orthorhombic TcKN2 [Cmce]
functional: r2SCAN+rVV10
V/N: 17.8 Å3/atom

tetragonal Al2GaZnYb [I4mm]
functional: r2SCAN
V/N: 18.6 Å3/atom

rhombohedral MnTb7Br12 [R-3]
functional: r2SCAN+rVV10
V/N: 30.7 Å3/atom

monoclinic Na2C2O4N8·3H2O [C2]
functional: r2SCAN
V/N: 10.3 Å3/atom
expt.: volume 10.41 Å³/atom (153 K, diffraction)

ScNbO3 [Pca21]
functional: r2SCAN
V/N: 11.8 Å3/atom

orthorhombic IrRuLa2Ge4 [Amm2]
functional: r2SCAN
V/N: 20.9 Å3/atom

orthorhombic Al3B2As5 [Imm2]
functional: r2SCAN
V/N: 18.9 Å3/atom

monoclinic Ga3InSr3 [C2/m]
functional: r2SCAN
V/N: 29.1 Å3/atom

Mg5ZnSe3Te3 [P3m1], +0.75% biaxial strain in the (11-20) plane
functional: PET-MAD-S 1.6 (machine-learned potential)
V/N: 29.3 Å3/atom

cubic Ga3AlSb4 [P-43m]
functional: r2SCAN+rVV10
V/N: 28.6 Å3/atom

rhombohedral WAl2CN2 [R3m]
functional: r2SCAN
V/N: 10.4 Å3/atom

monoclinic H4Si3O4 [P21/c]
functional: r2SCAN+D4
V/N: 12.3 Å3/atom

L12 TiPd3 [Pm-3m]
functional: vdW-DF2
V/N: 16.4 Å3/atom
expt.: volume 13.94 Å³/atom (diffraction)

triclinic WSrN3 [P1]
functional: HSE06+D3
V/N: 13.8 Å3/atom

baryte (BaSO4)
functional: r2SCANh
V/N: 14.4 Å3/atom
expt.: volume 14.44 Å³/atom (diffraction)

Zn4Si [I-42m]
functional: PET-OMat-S (machine-learned potential)
V/N: 17.8 Å3/atom